First-principles data

Formula & Symmetry & Case & measured & Theory & Remark & Result \\
\hline
SnGe2C & #160 & under 2 GPa & - & vdW-DF-cx & - & theoretical band gap 0.00 eV \\
NaCl-type neptunium mononitride & - & - & ordered moment 1.4 μB (polycrystal, for Np) & DFT (r2SCAN) & - & DOS within ~0.2 eV of E_F 0.758 states/eV per atom; average electron speed at the Fermi level 2.674 10⁵ m/s; spin polarization around the Fermi energy 54.26 %; largest local spin magnetic moment μ_spin 3.564 μB \\
Cr4OF11 & #3 & - & - & r2SCAN+U and HSE06 & signs depend on the cell's orientation & piezoelectric constant d34 0.7 pC/N; piezoelectric constant d36 0.0 pC/N \\
Mn3Fe3Ge2 & #187 & - & - & DFT (r2SCAN) & - & volume per atom 13.0 Å3/atom \\
Ni2Co3O8 & #12 & - & - & DFT (r2SCAN) & - & magnetic moment per atom 0.00 μ_B/atom \\
Tl4H3F & #139 & using the K4H3F cell parameters & - & hybrid DFT (HSE06) & - & DOS within ~0.2 eV of E_F 0.105 states/eV per atom \\
MgFeSi2O6 & #15 & - & - & r2SCAN+U & - & T_N 13 K; T_ord (mean field) 30 K; paramagnetic Curie temperature θ_p 24 K; width of the magnon spectrum 7.4 meV; maximum magnon velocity 0.51 km/s; smallest spin wave velocity 0.29 km/s \\
Ba2CaWO6 & Fm-3m & holes & - & r2SCAN+SOC & - & maximum power factor divided by relaxation time at room temperature 34 ×10¹⁰ W/(m K² s); maximum power factor divided by relaxation time at 600 K 55 ×10¹⁰ W/(m K² s); maximum power factor divided by relaxation time at 900 K 62 ×10¹⁰ W/(m K² s) \\
Cu3GaAl2Se6 & #5 & (001) facet, terminated by CuAlSe2 over CuAlSe2 and CuAlSe2, from the bulk band edges & - & hybrid DFT (HSE06) & - & surface IP 5.91 eV \\
Y2Ni2Rh5Zn & P4/mbm & - & - & DFT (r2SCAN) & - & DOS at the Fermi level 0.76 per eV per atom \\
Hf2NiAu3Al2 & #156 & - & - & DFT (r2SCAN) & - & DOS at the Fermi level 0.40 per eV per atom \\
FeV5(PO4)6 & #1 & - & - & hybrid DFT (HSE06) & - & magnitude of the largest Fe magnetic moment within atomic spheres 4.01 μB; magnitude of the largest V magnetic moment within atomic spheres 1.58 μB \\
CuScSnS4 & #74 & 600 K & - & DFT (r2SCAN) & - & a-axis lattice thermal conductivity of a single 100 nm grain 1.6 W/m-K; lattice thermal conductivity κ_L of an individual 100 nm crystallite along the b axis 1.6 W/m-K; c-axis lattice thermal conductivity of a single 100 nm grain 1.4 W/m-K \\
Pd7GaAs2 & I4/mmm & - & - & DFT (r2SCAN) & - & V_zz(Ga) -1.45 ×10²¹ V/m²; η_Q(Ga) 0.00; modulus of the gallium nuclear quadrupole coupling e²Qq/h 5.99 MHz; max. NQR freq. (Ga) 2.99 MHz; V_zz(As) -3.59 ×10²¹ V/m²; η_Q(As) 0.00 \\
Rb2K2SrCa3Sb4 & #42 & - & - & DFT-LDA & doubtful & orientationally averaged effective hole mass (harmonic average) 2.470 m₀ \\
SmCr4Al8 & #139 & - & - & DFT (r2SCAN) & - & total magnetization excluding 4f moments 0.00 μB per formula unit \\
Hf2N2Se & P63/mmc & As on Se's site, in the growth that favours it most & - & r2SCAN with HSE06 band edges & - & formation energy for E_F in the middle of the band gap 0.33 eV \\
AcSCl & #216 & (111) in-plane biaxial strain of +0.5% & - & DFT (PBEsol) & - & lowest ω_opt(Γ) (< 0 if imaginary) 156.1 cm^-1; orientationally averaged electronic relative permittivity ε_r,∞ 4.849; isotropically averaged refractive index n(λ → ∞) 2.202; optical anisotropy Δn (n_e − n_o) -0.001 \\
ZrScFePd & #139 & - & - & DFT (r2SCAN) & - & magnetic moment per atom 0.19 μ_B/atom \\
CaRh2Bi2 & #11 & - & - & DFT (r2SCAN) & - & V_zz(Ca) 2.26 ×10²¹ V/m²; η_Q(Ca) 0.98; modulus of the calcium nuclear quadrupole coupling e²Qq/h 2.23 MHz; max. NQR freq. (Ca) 0.428 MHz \\
C18H12Fe2O7S & #2 & - & - & r2SCAN+rVV10 & - & V_zz(S) 13.4 ×10²¹ V/m²; η_Q(S) 0.97; modulus of the sulfur nuclear quadrupole coupling e²Qq/h 22.5 MHz; max. NQR freq. (S) 12.9 MHz \\
Rb5CrCl8 & #65 & - & - & r2SCAN+U+rVV10 & - & hull distance 58 meV/atom; ρ 2.43 g/cm^3 \\
ordered In0.25Ga0.75N & #8 & Sn_In defect & - & hybrid DFT (HSE06) & further charges may be stable & ε(+/0) − E_v 2.16 eV; E_c − ε(+/0) 0.02 eV \\
Lu3HfPt4Sn4 & I-42m & - & - & DFT (r2SCAN) & - & shear modulus 46 GPa; E 122 GPa \\